First-principles data

Calculations on ordered Ge0.875Si0.125 (Amm2) with PBE yield a cell parameter a of 4.056 Å, a unit-cell parameter b of 8.106 Å and a lattice parameter c of 11.43 Å. With PBEsol, we obtain for ordered Sn0.5Ge0.5Se0.5Te0.5 (P4/mmm) a cell parameter a of 4.239 Å, a lattice parameter c of 5.901 Å, a density of 6.231 g/cc and an average nearest-neighbor distance of 2.951 Å. With r²SCAN, we obtain for ordered Hf0.4Zr0.2Ti0.4N (C2/m) a cell parameter a of 9.914 Å, a unit-cell parameter b of 4.442 Å and a lattice parameter c of 7.006 Å. Calculations on PdTh (Pnma) with r²SCAN yield a cell parameter a of 7.306 Å, a unit-cell parameter b of 4.573 Å, a lattice parameter c of 5.846 Å, a density of 11.51 g/cc, an average nearest-neighbor distance of 2.990 Å and a shortest center-to-vertex distance in the Th coordination polyhedron of 3.026 Å. As measured, it has a = 7.249, b = 4.571, c = 5.856 Å (diffraction, on the paper's own axes).